Computed values

cubic Cs$_{2}$AgRhF$_{6}$ (Fm-3m) was studied in SevenNet-0 (machine-learned potential), where its ΔH$_{f}$ equals -2.00 eV per atom. tetragonal Na$_{2}$AlBO$_{4}$ (I-4) was studied in DFT-PBEsol, where its ΔH$_{f}$ equals -2.40 eV per atom. Within DFT-r2SCAN, rhombohedral sodium metaborate (R-3c) is found to have a ΔH$_{f}$ of -2.44 eV per atom. As measured, it has a formation enthalpy of -977 kJ/mol (298 K). tetragonal Eu$_{2}$SiO$_{3}$Cl$_{2}$ (I4/m) was studied in DFT-r2SCAN, where its ΔH$_{f}$ equals -3.06 eV per atom. monoclinic RbAgBiF$_{5}$ (C2/c) was studied in DFT-r2SCAN, where its ΔH$_{f}$ equals -2.28 eV per atom. Within DFT-r2SCAN, trigonal Ga$_{2}$Si$_{2}$O$_{7}$ (P-31m) (NM calculation) is found to have a ΔH$_{f}$ of -2.54 eV per atom. Within DFT-r2SCAN, cubic NiAuTe (F-43m) is found to have a ΔH$_{f}$ of 0.03 eV per atom. monoclinic (NH$_{4}$)$_{3}$Fe(PO$_{3}$F)$_{2}$F$_{2}$ (P2$_{1}$/m) was studied in r2SCAN+U+rVV10, where its ΔH$_{f}$ equals -1.47 eV per atom. tetragonal Rb$_{2}$TeO$_{2}$F$_{4}$ (I4/m) was studied in SevenNet-0 (machine-learned potential), where its ΔH$_{f}$ equals -2.07 eV per atom. Sr2GeO4 (P21/m) was studied in r2SCAN+rVV10, where its ΔH$_{f}$ equals -2.73 eV per atom. HfPt2S2Se4 (P3m1) was studied in PET-OMat-S (machine-learned potential) (remark: doubtful: it includes the strain energy of another functional's geometry), where its ΔH$_{f}$ equals -0.73 eV per atom. In2SnO2 (Pbcm) was studied in r2SCAN+rVV10, where its ΔH$_{f}$ equals -1.24 eV per atom. orthorhombic YNbIr$_{2}$Sb$_{2}$ (Pmn2$_{1}$) was studied in PET-MAD-S 1.6 (machine-learned potential), where its ΔH$_{f}$ equals -0.85 eV per atom. Within r2SCAN+U, trigonal Cs$_{3}$Pu$_{2}$Br$_{9}$ (P-3m1) is found to have a ΔH$_{f}$ of -2.04 eV per atom. Within DFT-HSE06, tetragonal Fe$_{2}$CoGe (P4/mmm) (remark: doubtful) is found to have a ΔH$_{f}$ of -0.22 eV per atom. Within r2SCAN+rVV10, corrected for spin-orbit coupling, monoclinic sodium antimony disulfide (C2/c) is found to have a ΔH$_{f}$ of -0.81 eV per atom. orthorhombic Ga$_{6}$P$_{5}$As (Pmm2) was studied in PET-OMAD-S (machine-learned potential), where its ΔH$_{f}$ equals -0.39 eV per atom. Within DFT-r2SCAN, orthorhombic Ca$_{4}$Al$_{3}$Sn (Pmm2) is found to have a ΔH$_{f}$ of -0.40 eV per atom. tetragonal Pb$_{4}$ZnS$_{3}$Se$_{2}$ (I4mm) was studied in DFT (LDA), where its ΔH$_{f}$ equals -0.51 eV per atom. orthorhombic HfTi$_{2}$Os$_{3}$Al$_{6}$ (Imm2) was studied in rev-vdW-DF2 (remark: doubtful: it includes the strain energy of another functional's geometry), where its ΔH$_{f}$ equals -0.49 eV per atom. cubic Co$_{2}$FeGa (Fm-3m) was studied in optB88-vdW, where its ΔH$_{f}$ equals -0.20 eV per atom. In the lab, it shows a formation enthalpy of -103.2 kJ/mol, or -0.2674 eV/atom (powder, 298 K, high-temperature direct synthesis calorimetry). Within SevenNet-l3i5 (machine-learned potential), tetragonal MoRh$_{3}$Al$_{2}$ (P4/mmm) is found to have a ΔH$_{f}$ of -0.74 eV per atom. rhombohedral strontium hexafluorotitanate (R-3) was studied in DFT-r2SCAN, where its ΔH$_{f}$ equals -3.91 eV per atom. Cd4SSe2Te (Amm2) was studied in DFT-PBEsol, where its ΔH$_{f}$ equals -0.51 eV per atom. monoclinic MnGeBr$_{4}$ (C2/m) was studied in r2SCAN+U+rVV10, where its ΔH$_{f}$ equals -0.90 eV per atom. rhombohedral Yb$_{2}$Ni$_{7}$ (R-3m) was studied in DFT-r2SCAN, where its ΔH$_{f}$ equals -0.25 eV per atom. Within DFT (LDA), orthorhombic ScBiO$_{4}$ (Cmmm) is found to have a ΔH$_{f}$ of -2.26 eV per atom. cubic CuRh$_{2}$O$_{4}$ (Fd-3m) was studied in r2SCAN+U, where its ΔH$_{f}$ equals -0.92 eV per atom. HfTiAu8Zn6 (Cmmm) was studied in WC (remark: doubtful: it includes the strain energy of another functional's geometry), where its ΔH$_{f}$ equals -0.29 eV per atom. monoclinic Pb$_{7}$STe$_{6}$ (C2/m) was studied in AM05 (remark: doubtful: it includes the strain energy of another functional's geometry), where its ΔH$_{f}$ equals -0.38 eV per atom. triclinic Zr$_{13}$Co$_{2}$ (P-1) was studied in DFT-r2SCAN, where its ΔH$_{f}$ equals 0.00 eV per atom. rhombohedral Sr$_{3}$Ag$_{7}$Al$_{2}$ (R-3m) was studied in DFT-r2SCAN, where its ΔH$_{f}$ equals -0.21 eV per atom.